Bi<sub>3</sub>SbTe<sub>6</sub> (P2<sub>1</sub>/m, monoclinic) by r2SCAN+rVV10 => gap slope with pressure 25.2 meV/GPa, calculated gap slope with log volume -0.65 eV, calculated least direct gap slope with log volume -0.19 eV, hydrostatic bulk modulus 25.6 GPa
LiMgIrO<sub>4</sub> (Imma, orthorhombic) by r²SCAN => gap slope with pressure -6.9 meV/GPa, calculated gap slope with log volume 0.70 eV, log moment slope with log volume 0.11, hydrostatic bulk modulus 102 GPa
36H-SiC (P3m1, trigonal) by r²SCAN => gap slope with pressure -0.5 meV/GPa, calculated gap slope with log volume 0.12 eV, calculated least direct gap slope with log volume -0.13 eV, hydrostatic bulk modulus 228 GPa [observed: SiC (3C, F-43m): pressure slope of the gap = -3.4 meV/GPa (from re-analysis of measured pressure data); SiC (cubic, F-43m): bulk modulus = 225 GPa]
C10H10N2O3 (P-1) by r2SCAN+rVV10 => gap slope with pressure -113 meV/GPa, calculated gap slope with log volume 1.99 eV, calculated least direct gap slope with log volume 1.74 eV, hydrostatic bulk modulus 17.7 GPa
Ca3TeO6 (R3) by r²SCAN => gap slope with pressure 73.1 meV/GPa, calculated gap slope with log volume -7.88 eV, calculated least direct gap slope with log volume -8.87 eV, hydrostatic bulk modulus 108 GPa
ordered Mg<sub>0.8</sub>Zn<sub>0.2</sub>Se (R3m, rhombohedral) by r2SCAN+rVV10 => gap slope with pressure 71.0 meV/GPa, calculated gap slope with log volume -3.80 eV, calculated least direct gap slope with log volume -3.80 eV, hydrostatic bulk modulus 53.5 GPa
LaCdPO (R-3m, rhombohedral) by r²SCAN => gap slope with pressure 22.3 meV/GPa, calculated gap slope with log volume -1.90 eV, calculated least direct gap slope with log volume -2.13 eV, hydrostatic bulk modulus 85.2 GPa
IO<sub>2</sub> (P2<sub>1</sub>/c, monoclinic) by r2SCAN+rVV10 => gap slope with pressure -31.2 meV/GPa, calculated gap slope with log volume 0.95 eV, calculated least direct gap slope with log volume 0.69 eV, hydrostatic bulk modulus 30.6 GPa
TiVRhAl (F-43m, cubic) by r²SCAN => gap slope with pressure -7.4 meV/GPa, calculated gap slope with log volume 1.28 eV, calculated least direct gap slope with log volume -0.76 eV, log moment slope with log volume 0.30, hydrostatic bulk modulus 173 GPa
delafossite AgGaO<sub>2</sub> (R-3m, rhombohedral) by r²SCAN => gap slope with pressure 17.9 meV/GPa, calculated gap slope with log volume -2.80 eV, calculated least direct gap slope with log volume -4.41 eV, hydrostatic bulk modulus 157 GPa [observed: bulk modulus = 172 GPa (delafossite, powder, high-pressure X-ray diffraction)]
perovskite TlCrO<sub>3</sub> by r2SCAN+U => gap slope with pressure 3.4 meV/GPa, calculated gap slope with log volume -0.67 eV, calculated least direct gap slope with log volume 0.85 eV, log moment slope with log volume 0.24, hydrostatic bulk modulus 196 GPa
Ag2GeTeO6 (P-31c) by r²SCAN => gap slope with pressure -1.9 meV/GPa, calculated gap slope with log volume 0.22 eV, calculated least direct gap slope with log volume 0.22 eV, hydrostatic bulk modulus 114 GPa
Cu<sub>2</sub>HgGeSe<sub>2</sub>S<sub>2</sub> (Fmm2, orthorhombic) by r²SCAN => gap slope with pressure 25.2 meV/GPa, calculated gap slope with log volume -1.73 eV, calculated least direct gap slope with log volume -1.87 eV, hydrostatic bulk modulus 68.8 GPa
C9H10NO12Tb (P-1) by r2SCAN+rVV10 (remark: 4f levels left out) => gap slope with pressure -15.4 meV/GPa, calculated gap slope with log volume 0.38 eV, calculated least direct gap slope with log volume 0.33 eV, hydrostatic bulk modulus 24.7 GPa
Na3GaSe3 (P21/c) by r2SCAN+rVV10 => gap slope with pressure 112 meV/GPa, calculated gap slope with log volume -2.79 eV, calculated least direct gap slope with log volume -2.44 eV, hydrostatic bulk modulus 25.0 GPa
monoclinic Ba2ZnB2S6 (C2/m) by r²SCAN => gap slope with pressure -28.6 meV/GPa, calculated gap slope with log volume 1.06 eV, calculated least direct gap slope with log volume 0.80 eV, hydrostatic bulk modulus 37.0 GPa
Na2Cd(SO4)2 (C2/c) by r²SCAN => gap slope with pressure 96.9 meV/GPa, calculated gap slope with log volume -4.42 eV, calculated least direct gap slope with log volume -4.80 eV, hydrostatic bulk modulus 45.6 GPa
CuTcO<sub>4</sub> (Cmcm, orthorhombic) by r²SCAN => gap slope with pressure 14.3 meV/GPa, calculated gap slope with log volume -0.55 eV, calculated least direct gap slope with log volume 0.65 eV, hydrostatic bulk modulus 38.5 GPa
BiRuSbO6 (P-31c) by r²SCAN => gap slope with pressure -5.3 meV/GPa, calculated gap slope with log volume 0.73 eV, calculated least direct gap slope with log volume 0.72 eV, log moment slope with log volume 0.31, hydrostatic bulk modulus 138 GPa
RbLuSe<sub>2</sub> (R-3m, rhombohedral) by r2SCAN+rVV10 => gap slope with pressure -63.9 meV/GPa, calculated gap slope with log volume 2.78 eV, hydrostatic bulk modulus 43.6 GPa
CaMg<sub>3</sub>O<sub>4</sub> (Cmmm, orthorhombic) by r²SCAN => gap slope with pressure 57.0 meV/GPa, calculated gap slope with log volume -8.49 eV, calculated least direct gap slope with log volume -8.49 eV, hydrostatic bulk modulus 149 GPa
BaAg<sub>4</sub>Te<sub>3</sub> (P4/mmm, tetragonal) by r2SCAN+rVV10 => gap slope with pressure -49.2 meV/GPa, calculated gap slope with log volume 2.41 eV, calculated least direct gap slope with log volume 2.74 eV, hydrostatic bulk modulus 49.0 GPa
ordered Cs<sub>0.5</sub>Li<sub>0.5</sub>Cl (C2/c, monoclinic) by r2SCAN+rVV10 => gap slope with pressure 229 meV/GPa, calculated gap slope with log volume -3.89 eV, calculated least direct gap slope with log volume -3.89 eV, hydrostatic bulk modulus 17.0 GPa
brownmillerite Ca<sub>2</sub>MnFeO<sub>5</sub> by r2SCAN+U => gap slope with pressure 0.8 meV/GPa, calculated gap slope with log volume -0.10 eV, log moment slope with log volume 0.20, hydrostatic bulk modulus 134 GPa